Measured properties

When H10C2N2O5 (P21212, 38 atoms per cell, diffraction) is measured, the cell volume is 315.4 Å³.
When CsHSO4 (P21/c, 28 atoms per cell, diffraction) is measured, the cell volume is 457.7 Å³.
When Y4Si3S12 (trigonal, R3c, hexagonal axes, Z = 6) is measured, the cell volume is 2347 Å³.
When K2MgH12S2O14 (P21/c, Z = 2, diffraction) is measured, the cell volume is 660.4 Å³.
When CuAu (P4/mmm, 2 atoms per cell, diffraction) is measured, the cell volume is 28.77 Å³.
When Cu3Mg2Si (MgZn2 type (C14), P63/mmc, 12 atoms per cell, low-temperature form) is measured, the cell volume is 171.8 Å³.
Researchers measured NaKThF6 (P-3, 18 atoms per cell, single crystal, X-ray diffraction) and found that its cell volume is 271.9 Å³.
When Co2TiAl (Fm-3m, Z = 4, 298 K) is measured, the cell volume is 200 Å³.